formula & space group & system & theory & remark & result & observed \\
\hline
BaSrCu2S3 & C2 & - & r²SCAN & - & calculated band gap 1.43 eV & - \\
tetragonal CdSnP2 (100)/tetragonal InGaP2 (001) [zincblende (100)] heterojunction, coincidence cell 4 & - & - & r²SCAN+rVV10 & not checked against measurements & valence offset (film less substrate) 0.02 eV; conduction offset (film less substrate) -0.53 eV & - \\
In2 S3 & Cc & - & HSE06 & - & calculated least direct gap 2.13 eV; calculated band gap with spin-orbit coupling 2.13 eV & In2 S3 (I41/amd): band gap 2.12 eV (powder, optical characterisation); In2 S3 (β, I41/amd): smallest direct gap 2.03 eV (300 K, optical) \\
Na3In2(PO4)3 & C2/c & - & r²SCAN & - & elastic constant (C44) 48.6 GPa; elastic constant (C55) 51.7 GPa; elastic constant (C66) 30.6 GPa; elastic constant (C15) 10.7 GPa; elastic constant (C25) 1.1 GPa; elastic constant (C35) -4.1 GPa & - \\
Sr2CmNbO6 & P21/c & - & r²SCAN & - & energy of formation -3.27 eV per atom & - \\
B1 Ir2 Zn2 & Cmcm & (010) surface plane, terminated by 2 Zn over Zn & r²SCAN & - & outer atoms move out from slab middle (Zn) -0.16 Å & - \\
C10H12Br7Mo3S8 & P-1 & - & r²SCAN+rVV10 & - & electrons per atom (filled shells, Mo 4d) 5.1; band centre from the valence band top (filled shells, Mo 4d) -2.52 eV; electrons per atom (filled shells, C 2p) 3.2; electrons per atom (filled shells, H 1s) 0.6; band centre from the valence band top (filled shells, H 1s) -6.01 eV; electrons per atom (filled shells, S 3p) 3.9 & - \\
Mg2 Pt9 Sc1 & P4/mmm & - & r²SCAN & - & colour CIELAB (L*) 82; colour CIELAB (a*) -4; colour CIELAB (b*) -8; colour CIELAB (C*) 9 & - \\
Ba2 Sn7 & R-3m & - & r²SCAN & - & absorption of a small sphere in water (400 to 700 nm) 14 μm²/μm³; absorption of a small sphere in water (700 to 1350 nm) 2.7 μm²/μm³ & - \\
dolomite-type MnSn(BO3)2 & - & (0001) surface plane, terminated by a half layer of Mn over BO3, from the bulk band edges & r²SCAN+U & - & surface electron affinity 1.83 eV & - \\
Cl6 Cu2 Fr2 K1 & C2/m & - & r²SCAN+rVV10 & - & energy of formation -1.57 eV per atom & - \\
Mo1 N6 W2 & P-62m & - & r²SCAN & - & net moment 0.00 μB per atom & - \\
B19 TiAu martensite & - & - & HSE06 & - & net moment 0.66 μB per atom & - \\
Ge1 Mo1 O2 & C2/m & -1% biaxial strain in the (010) plane & PBEsol+DMFT & - & largest lasting moment of a d shell in the paramagnet 0.084 μB; largest instantaneous moment of a d shell 1.631 μB; mass enhancement of the quasiparticles 1.125 & - \\
As3 C3 Mo2 V4 & C2/c & - & r²SCAN & - & plasma frequency 3.71 eV; rms Fermi velocity 3.46 ×10⁵ m/s; resistivity times mean free path 13.0 ×10⁻¹⁶ Ω m²; lowest plasma frequency 3.48 eV; highest plasma frequency 3.82 eV; resistivity times mean free path along best axis 11.6 ×10⁻¹⁶ Ω m² & - \\
Ga2 Ge7 & P6_3/mmc & - & r²SCAN & - & energy of formation 0.18 eV per atom & - \\